{"compound": "tetragonal SnO₂(101)/trigonal GaPO₄(10-10) heterostructure", "method": "r2SCAN+rVV10 with HSE06 band edges", "valence band offset (SnO₂ relative to GaPO₄) [eV]": 2.78, "conduction band offset (SnO₂ relative to GaPO₄) [eV]": -1.08}
{"compound": "Pd7Cu", "space_group": "Fm-3m", "method": "DFT (r2SCAN)", "intraband plasma frequency [eV]": 6.33, "RMS Fermi velocity [×10⁵ m/s]": 4.33, "λ × ρ0 [×10⁻¹⁶ Ω m²]": 6.57, "spin polarization P of the electric current [%]": -5}
{"compound": "LuSe₂", "space_group": "Immm", "method": "r2SCAN, for the best-conducting or the mean polarisation", "energy of the first plasmon for the polarisation of highest conductivity or averaged over polarisations [eV]": 2.84}
{"compound": "CaY2InO", "space_group": "P4/mmm", "method": "rSCAN", "mean atomic volume [Å³ per atom]": 21.9}
{"compound": "HfSnSi2O7", "space_group": "C2", "method": "DFT (r2SCAN)", "ωLO,max [cm⁻¹]": 1078}
{"compound": "HfMoSi₂C₄", "space_group": "P3m1", "system": "(0001) biaxial strain, ε = -2%", "method": "DFT (r2SCAN)", "mean atomic volume [Å³ per atom]": 12.0}
{"compound": "cadmium pyroborate", "space_group": "P-1", "system": "vacancy on the cadmium sublattice (V_Cd), 2i site, fractional coordinates 0.23, 0.35, 0.09, growth regime where this defect forms most readily", "method": "r2SCAN with HSE06 band edges", "remark": "further charges may be stable", "E_form (EF at midgap) [eV]": 2.89}
{"compound": "Ga₂Se₅", "space_group": "C2/m", "method": "r2SCAN + spin-orbit coupling", "intrinsic thermopower at 900 K with a scattering rate proportional to the density of states [μV K⁻¹]": -695}
{"compound": "LaScPd₂Sn₂", "space_group": "P-3m1", "method": "DFT (r2SCAN)", "unscreened Drude plasma energy [eV]": 3.82, "unscreened plasma energy (minimum over polarisation directions) [eV]": 3.62, "lowest plasmon excitation energy [eV]": 12.63, "solar-weighted absorptance of an optically thick sample [%]": 52, "visible light transmittance of a 10 nm film [%]": 32, "spectral width of the hyperbolic regime [eV]": 0.00}
{"compound": "AlB2-type zirconium diboride", "measured": "bulk modulus = 215 GPa (AlB2 type)", "method": "DFT (PBE)", "compression modulus [GPa]": 239}
{"compound": "lanthanum nickel manganite", "space_group": "Fm-3m", "measured": "La2NiMnO6 (P21/c): saturation moment per atom = 0.439 μB (polycrystal, 5 K, magnetization up to 5 T)", "method": "r2SCAN+U", "magnetic moment [μB/atom]": 0.50}
{"compound": "half-Heusler TiPtGe(110)", "system": "TiPtGe termination above TiPtGe, from the bulk band edges", "method": "hybrid DFT (HSE06)", "surface electron affinity (EA) [eV]": 3.18}
{"compound": "TlSO3F", "space_group": "Pnma", "method": "DFT (r2SCAN)", "inverse volume compressibility [GPa]": 23.0}
{"compound": "LiCaZnF₆", "space_group": "P312", "system": "lattice parameters set to LiSrZnF₆ values", "method": "DFT (PBEsol)", "remark": "without LO-TO splitting", "ω_max(Γ) [cm⁻¹]": 409}
{"compound": "LaLuCu₂O₄", "space_group": "P-3m1", "method": "HSE06+BSE", "remark": "doubtful", "Eb (lowest direct exciton) [eV]": 0.923, "E_opt (first bright exciton) [eV]": 3.509, "refractive index n at 589 nm with electron-hole interaction": 2.307}
{"compound": "cubic CuI(110) grown on monoclinic Ga₂O₃(100), lattice match 2", "method": "r2SCAN+rVV10", "interfacial work of separation [J m⁻²]": 0.145, "shortest interfacial contact distance [Å]": 2.03, "potential step due to the interface dipole [eV]": 0.716}
{"compound": "molybdenum trioxide-II", "space_group": "P2₁/m", "system": "substitutional nitrogen on the oxygen site (N_O), Wyck. 2e, frac. coords [0.23, 0.25, 0.45]", "method": "hybrid DFT (HSE06)", "remark": "further charges may be stable", "(3+/+) charge transition level above the VBM [eV]": 1.95, "(3+/+) charge transition level below the CBM [eV]": 1.60, "(+/-) charge transition level above the VBM [eV]": 2.17, "(+/-) charge transition level below the CBM [eV]": 1.37}
{"compound": "HfSn₂O₆", "space_group": "P-31m", "method": "r2SCAN-L", "calculated minimum direct band gap [eV]": 3.152}
{"compound": "LaNi₃Ga₄", "space_group": "P4/mmm", "method": "DFT (r2SCAN)", "unsigned quadrupole coupling constant (QCC) of Ga [MHz]": 14.7, "max. NQR freq. (Ga) [MHz]": 7.92}
{"compound": "PdHgIn₄", "space_group": "P4/mmm", "method": "DFT (r2SCAN)", "compression modulus [GPa]": 58}
{"compound": "half-Heusler ScPdSb", "system": "substitutional germanium on the antimony site (Ge_Sb), growth conditions giving the lowest defect formation energy", "method": "r2SCAN with HSE06 band edges", "defect formation energy of the 0 charge state for EF at the valence band edge [eV]": 0.14, "defect formation energy of the -1 charge state for EF at the valence band edge [eV]": 0.16}
{"compound": "ordered PdIn₀.₂Al₀.₈", "space_group": "P4/mmm", "method": "DFT (r2SCAN)", "remark": "metallic, and in good metals electrons carry most of the heat", "bulk-to-shear modulus ratio": 2.95, "longitudinal elastic wave velocity (vl) [km s⁻¹]": 5.23, "speed of sound (transverse waves) [km s⁻¹]": 2.53, "mean sound velocity vm [km s⁻¹]": 2.84, "ΘD [K]": 344, "κph,min [W m-1 K-1]": 0.95}
{"compound": "FeSb₂O₆", "space_group": "P4₂/mnm", "method": "DFT (r2SCAN)", "shear modulus μ [GPa]": 97, "modulus of elasticity [GPa]": 250}
{"compound": "MgAu2Ga2", "space_group": "P63/mmc", "method": "Meep, on r2SCAN", "image contrast of the mask's dense lines [%]": 94.0, "mask-induced best-focus difference between two pitches [nm]": 15.7}
{"compound": "Ca₄AlAs", "space_group": "P4/mmm", "method": "DFT (PBEsol)", "formation energy [eV per atom]": -0.51}
{"compound": "C₂H₄AgN₅O₅", "space_group": "Cc", "method": "hybrid DFT (HSE06)", "electronic dielectric constant": 2.76, "optical refractive index": 1.66, "optical birefringence": 0.155, "R (below Eg)": 0.062, "αe [Å³ per formula unit]": 14.5}
{"compound": "Hf₄CuAu", "space_group": "P4/mmm", "method": "DFT (r2SCAN)", "formation energy [eV per atom]": -0.30}
{"compound": "calcium zirconate", "space_group": "R-3c", "measured": "CaZrO3 (Pnma): formation enthalpy = -1776 kJ/mol, or -3.682 eV/atom (powder, 298.15 K, hydrofluoric acid solution calorimetry)", "method": "r2SCAN+rVV10", "formation energy [eV per atom]": -3.61}
{"compound": "PbReF6", "space_group": "R-3", "method": "MACE-MPA-0 (machine-learned potential)", "c44 [GPa]": 14.25, "Poisson's ratio from the Hill-averaged bulk and shear moduli": 0.289, "aggregate compressional wave velocity VP [km s⁻¹]": 2.476, "speed of sound (shear waves, polycrystal) [km s⁻¹]": 1.350, "elastic-constant Debye temperature TD [K]": 162.7}
{"compound": "NiAu₂GaO₆", "space_group": "C2/c", "system": "T = 300 K", "method": "r2SCAN+U", "median phonon group velocity (heat-carrying modes, κ_max direction) [km s⁻¹]": 2.2, "median phonon scattering time for heat-carrying modes in the direction of best heat conduction [ps]": 20}
{"compound": "Sr3VO5", "space_group": "P4/ncc", "method": "r2SCAN+U", "remark": "the magnetic order is undecided", "magnetic moment [μB/atom]": 0.11}
{"compound": "hexagonal La2O3", "space_group": "P-3m1", "system": "F on O's site next to a vacancy of O", "method": "hybrid DFT (HSE06)", "binding energy ((F_O-V_O)³⁺ formed from F_O⁺ + V_O²⁺, energy released on pairing) [eV]": -0.42, "binding energy ((F_O-V_O)²⁺ formed from F_O⁺ + V_O⁺, energy released on pairing) [eV]": -0.28, "binding energy ((F_O-V_O)⁺ formed from F_O⁺ + V_O⁰, energy released on pairing) [eV]": -0.19}